Calculated properties

1. Ta2VC3 [P4/nmm]: HSE06 hybrid DFT theoretical electronic band gap 0.0 eV
2. NiPdSi2 [P4mm]: TM theoretical electronic band gap 0.0 eV
3. La4Zn3Bi8 [I-42m]: r2SCAN+rVV10 theoretical electronic band gap 0.0 eV
4. CuMnFeS₄ (copper manganese iron sulfide) [#91]: HSE06 hybrid DFT theoretical electronic band gap 0.4 eV
5. Ho₃CrO₆ (holmium chromium oxide) [#148]: HSE06 hybrid DFT (remark: 4f levels left out) theoretical electronic band gap 4.8 eV
6. V3GaC2 [P63/mmc]: r2SCAN meta-GGA theoretical electronic band gap 0.0 eV
7. Cs2LaTbS4 [P2/m]: HSE06 hybrid DFT (remark: 4f levels left out) theoretical electronic band gap 3.1 eV
8. intermetallic Hf₃Co₇Ni₂ [#166]: r2SCAN meta-GGA theoretical electronic band gap 0.0 eV
9. ZnNi5 [Cmmm]: PBEsol+DMFT theoretical electronic band gap 0.0 eV
10. D022 VPt₃ [#139]: DFT-LDA theoretical electronic band gap 0.0 eV
11. mercury(II) telluride [#58]: HSE06 hybrid DFT theoretical electronic band gap 0.8 eV [experiment: HgTe (F-43m): band gap 0 eV (a semimetal, at an unstated temperature)]
12. CuMoTe₂S₆ [#29]: r2SCAN+rVV10 theoretical electronic band gap 0.0 eV
13. Cs₃KHg₂F₈ (cesium potassium mercury fluoride) [#164]: HSE06 hybrid DFT theoretical electronic band gap 4.8 eV
14. NH4PH2S2 [Cmme]: HSE06 hybrid DFT theoretical electronic band gap 4.1 eV
15. P₃Cl₁₄Br [#87], -2% uniaxial strain along [110]: HSE06 hybrid DFT theoretical electronic band gap 2.8 eV
16. TaNbCSe₂, isolated sheet: rev-vdW-DF2 theoretical electronic band gap 0.0 eV